Task: estimate the DFT (PBEsol) result for Y2Si (yttrium silicide) (Cmcm) (remark: doubtful).
Answer: λe-ph 0.260 and electron MFP at 300 K 4.637 nm

Measurements on unstrained OsB2 (Pmmn) find an electron–phonon coupling constant of 0.5 (by McMillan's formula, inverted McMillan formula).
Q: What does DFT (r2SCAN) give for RuB2-type osmium diboride (+2% biaxial strain parallel to (001))?
A: The λe-ph is 0.582 and the electron MFP at 300 K is 5.351 nm.

Task: estimate the DFT (PBEsol) result for ZrCu3S4 (zirconium copper sulfide) (P-43m) (fixed TiCu3S4 cell).
Answer: λe-ph 0.378 and electron MFP at 300 K 3.209 nm

Q: What does DFT (r2SCAN) give for Sc3GaN (scandium gallium nitride) (Pm-3m)?
A: The λe-ph is 0.190 and the electron MFP at 300 K is 9.145 nm.

Q: What does DFT (r2SCAN) give for CsCl-type ruthenium aluminide (+0.5% biaxial strain parallel to (110))?
A: The λe-ph is 0.386 and the electron MFP at 300 K is 8.692 nm.